## monoclinic Ta6Mo [C2/m]
DFT-r2SCAN results
volume: 17.7 Å³/atom

## monoclinic barium indate [C2/m], (001)-oriented surface, 5.9 Å thick
DFT-HSE06 results
calculated E_g^dir: 2.646 eV
experimental value: Ba2In2O5 (Ima2): optical gap 2.94 eV (at an unstated temperature, by diffuse reflectance spectroscopy, on a polycrystal)

## cubic NbNiCo4 [F-43m], using the NbIrCo4 cell parameters
SOGGA results
calculated energy gap: 0.00 eV

## orthorhombic ZrGa3Al2 [Cmmm]
DFT-r2SCAN results
reflectance trough wavelength: 570 nm
reflectance at the dip: 59 %